## CuS2 (space group Pnnm)
r²SCAN results
electron–phonon coupling constant λ: 0.42
proportion of the total e-ph coupling strength λ carried by the three lowest-lying branches: 23 %
SC transition temperature (Tc): 0.47 K
superconducting critical temperature Tc (anisotropic calculation): 0.58 K
superconducting transition temperature from the McMillan formula: 0.53 K
critical temperature Tc estimated with the Allen–Dynes equation: 0.54 K
experiment: CuS2 (Pa-3): electron–phonon coupling constant = 0.47 (by McMillan's formula, from Tc and the Debye temperature); CuS2 (pyrite, Pa-3): superconducting temperature = 1.5 K (synthesized under high pressure)

## NaBa2O (space group Cmme)
r²SCAN results
electron–phonon coupling constant λ: 0.14
proportion of the total e-ph coupling strength λ carried by the three lowest-lying branches: 22 %
SC transition temperature (Tc): 0.00 K
superconducting critical temperature Tc (anisotropic calculation): 0.00 K
γ (with electron-phonon mass enhancement): 5.2 mJ/(K² mol of formula units)
sum of the spin-up and spin-down DOS at the Fermi energy: 0.48 per eV per atom

## TiGa2 (space group I41/amd)
r²SCAN results
electron–phonon coupling constant λ: 0.21
proportion of the total e-ph coupling strength λ carried by the three lowest-lying branches: 11 %
SC transition temperature (Tc): 0.00 K
superconducting critical temperature Tc (anisotropic calculation): 0.00 K
γ (with electron-phonon mass enhancement): 2.5 mJ/(K² mol of formula units)
sum of the spin-up and spin-down DOS at the Fermi energy: 0.29 per eV per atom

## Cu2GeTe3 (space group Imm2)
PBEsol + SOC results
electron–phonon coupling constant λ: 0.15
proportion of the total e-ph coupling strength λ carried by the three lowest-lying branches: 38 %
SC transition temperature (Tc): 0.00 K
superconducting critical temperature Tc (anisotropic calculation): 0.00 K
γ (with electron-phonon mass enhancement): 2.4 mJ/(K² mol of formula units)
sum of the spin-up and spin-down DOS at the Fermi energy: 0.15 per eV per atom

## Ba2Ni5Ge4 (space group C2/m)
r²SCAN results
electron–phonon coupling constant λ: 0.61
proportion of the total e-ph coupling strength λ carried by the three lowest-lying branches: 36 %
SC transition temperature (Tc): 1.6 K
superconducting critical temperature Tc (anisotropic calculation): 1.9 K
superconducting transition temperature from the McMillan formula: 1.8 K
critical temperature Tc estimated with the Allen–Dynes equation: 1.9 K

## W2NiB2 (space group Immm)
PBEsol + SOC results
electron–phonon coupling constant λ: 0.22
proportion of the total e-ph coupling strength λ carried by the three lowest-lying branches: 33 %
SC transition temperature (Tc): 0.00 K
superconducting critical temperature Tc (anisotropic calculation): 0.00 K
γ (with electron-phonon mass enhancement): 3.6 mJ/(K² mol of formula units)
sum of the spin-up and spin-down DOS at the Fermi energy: 0.25 per eV per atom

## Ru2VGa (space group Fm-3m)
r²SCAN results
electron–phonon coupling constant λ: 0.10
proportion of the total e-ph coupling strength λ carried by the three lowest-lying branches: 27 %
SC transition temperature (Tc): 0.00 K
superconducting critical temperature Tc (anisotropic calculation): 0.00 K
γ (with electron-phonon mass enhancement): 1.4 mJ/(K² mol of formula units)
sum of the spin-up and spin-down DOS at the Fermi energy: 0.13 per eV per atom

## PrAuIn (space group P-62m)
r²SCAN results
electron–phonon coupling constant λ: 0.36
proportion of the total e-ph coupling strength λ carried by the three lowest-lying branches: 32 %
SC transition temperature with 4f magnetism ignored: 0.00 K
Tc (anisotropic gap, no 4f moments): 0.13 K
γ (with electron-phonon mass enhancement): 4.7 mJ/(K² mol of formula units)
sum of the spin-up and spin-down DOS at the Fermi energy: 0.49 per eV per atom

## A15 V3Sb (space group Pm-3n)
r²SCAN results
electron–phonon coupling constant λ: 0.47
proportion of the total e-ph coupling strength λ carried by the three lowest-lying branches: 15 %
SC transition temperature (Tc): 1.3 K
superconducting critical temperature Tc (anisotropic calculation): 1.5 K
superconducting transition temperature from the McMillan formula: 1.5 K
critical temperature Tc estimated with the Allen–Dynes equation: 1.5 K
experiment: superconducting temperature = 0.8 K (A15)

## C15 LuRh2
r²SCAN results
electron–phonon coupling constant λ: 0.33
proportion of the total e-ph coupling strength λ carried by the three lowest-lying branches: 24 %
SC transition temperature (Tc): 0.00 K
superconducting critical temperature Tc (anisotropic calculation): 0.00 K
γ (with electron-phonon mass enhancement): 4.6 mJ/(K² mol of formula units)
sum of the spin-up and spin-down DOS at the Fermi energy: 0.49 per eV per atom
experiment: superconducting temperature = 1.27 K (C15)

## YGa2 (space group P6/mmm)
r²SCAN results
electron–phonon coupling constant λ: 0.58
proportion of the total e-ph coupling strength λ carried by the three lowest-lying branches: 66 %
SC transition temperature (Tc): 1.6 K
superconducting critical temperature Tc (anisotropic calculation): 1.6 K
superconducting transition temperature from the McMillan formula: 1.7 K
critical temperature Tc estimated with the Allen–Dynes equation: 1.8 K
experiment: superconducting temperature = 1.68 K (C32)

## Mn3Ir5 (space group Cmmm)
PBEsol results
electron-phonon mass enhancement parameter λ of minority-spin carriers: 0.27
transport EPC parameter in the minority spin channel: 0.28